Calculated properties

HSE06 predicts that monoclinic C3H7N2O4PS (P2_1/c, no. 14) has a calculated band gap of 4.8 eV. r2SCAN predicts that tetragonal Pb3Cs4F10 (I4/mmm, no. 139) has an energy of formation of -2.7 eV/atom. r2SCAN+rVV10 predicts that monoclinic U2AgTl2Te6 (C2/m, no. 12) has a hole mass (along [101]) of 3.2 m_e, a hole mass (at 7° from [10−1]) of 4.9 m_e and a hole mass (along b) of 5.1 m_e. r2SCAN predicts that rhombohedral Be3Ti (R-3m, no. 166) has a states at the Fermi level per eV per atom of its element (Ti 3d) of 0.81. r2SCAN gives orthorhombic Zn3AgSc2 (Fmmm, no. 69) an energy of formation of -0.3 eV/atom. r2SCAN+rVV10 predicts that orthorhombic AcPb2KCl8 (Pmmm, no. 47) has an energy of formation of -2.1 eV/atom. r2SCAN+D3(BJ) predicts that a sheet of NbSnSe4 (C2/m) (2 layers) (remark: doubtful: the cells may differ in a second way, such as a distortion that only some of them made, so their differences needn't come from the stated change) has a mean distance to the nearest neighbour of 2.596 Å. r2SCAN+rVV10 gives monoclinic InY6Te5 (C2/m, no. 12) an electrons per atom (filled shells, Y 4d) of 2.1, a band centre from the Fermi level (filled shells, Y 4d) of -3.13 eV, an electrons per atom (filled shells, In 5s) of 1.2, a band centre from the Fermi level (filled shells, In 5s) of -5.85 eV, an electrons per atom (filled shells, In 5p) of 2.7 and a band centre from the Fermi level (filled shells, In 5p) of -1.53 eV. As measured, PbO2 (P42/mnm) has a volume of 13.88 Å³/atom (diffraction). rSCAN gives fluorite-type PbO2 a volume of 13 Å³/atom. r2SCAN predicts that orthorhombic Al5Pt2Mg (Immm, no. 71) has a states at Fermi level with spin-orbit coupling of 0.33 per eV per atom and a cohesive energy with spin-orbit coupling of 4.41 eV/atom. r2SCAN gives orthorhombic Zn5Rh6B (Immm, no. 71) a plasma frequency of 5.52 eV, a rms Fermi velocity of 5.93 ×10⁵ m/s, a resistivity times mean free path of 10.0 ×10⁻¹⁶ Ω m², a lowest plasma frequency of 5.18 eV, a highest plasma frequency of 5.99 eV and a resistivity times mean free path along best axis of 8.91 ×10⁻¹⁶ Ω m². r2SCAN+rVV10 gives monoclinic SnPt2S6 (C2/m, no. 12) a bulk over shear modulus of 1.64, a longitudinal sound speed of 3.62 km/s, a transverse sound speed of 2.10 km/s, a mean sound speed of 2.33 km/s, a Debye temperature of 253 K and a minimum lattice thermal conductivity of 0.58 W/(m K).